Task: estimate the DFT (PBE) result for a (10-10)-oriented surface of Na2ClBr (R-3m) (t_film = 10.8 Å).
Answer: CBM depth below vacuum 2.47 eV

Q: What does rev-vdW-DF2 give for CdZn2S3 (I-4m2)?
A: The computed smallest valence-to-conduction band gap at the same k-point is 1.389 eV.

Q: What does DFT (PBEsol) give for TiMoGe (P3m1)?
A: The electronic density of states near the Fermi level (within about 0.2 eV) is 0.680 states/eV per atom, the Fermi-surface average of vF is 2.778 10⁵ m/s, the G_VRH is 24.85 GPa, the Hill-averaged Young's modulus is 70.78 GPa, the single-crystal elastic constant C11 is 197.5 GPa and the single-crystal elastic constant C12 is 123.4 GPa.

Q: What does r2SCAN+rVV10 give for CuNbI2Cl6 (Cm)?
A: The mass density is 3.70 g/cm3, the formation energy with respect to competing phases is 68 meV atom⁻¹ and the E_coh is 3.19 eV per atom.

Q: What does DFT (PBEsol) give for SrGaSnH (P3m1) ((0001)-plane biaxial strain: -0.8%)?
A: The unit cell dimension a is 4.387 Å, the lattice parameter c is 5.047 Å, the mass density is 5.470 g/cm3, the mean nearest-neighbour (NN) spacing is 2.164 Å, the d_min(Ga–first shell) is 1.734 Å and the maximum first-shell Ga–neighbour separation r_max is 1.734 Å.
Measurements on unstrained SrGaSnH (P3m1) find a = 4.483, c = 5.191 Å (diffraction).

Q: What does DFT-LDA give for wurtzite AlN (P63mc)?
A: The G_VRH is 123.8 GPa, the Hill-averaged Young's modulus is 310.8 GPa, the single-crystal elastic constant C11 is 396.8 GPa, the single-crystal elastic constant C12 is 144.9 GPa and the single-crystal elastic constant C13 is 113.1 GPa.
Measurements on it find a shear modulus of 130 GPa (polycrystal, ultrasonic), a Young's modulus of 330 GPa (commercial ceramic), a C11 of 410 GPa, a C12 of 140 GPa (wurtzite, 300 K) and a C13 of 100 GPa.

Task: estimate the G0W0 with spin-orbit coupling result for Tl2Cr2O7 (C2/c).
Answer: computed band gap 3.64 eV

Q: What does LDA (VWN) give for LiMgRhSn (F-43m)?
A: The electronic density of states near the Fermi level (within about 0.2 eV) is 0.412 states/eV per atom and the Fermi-surface average of vF is 7.771 10⁵ m/s.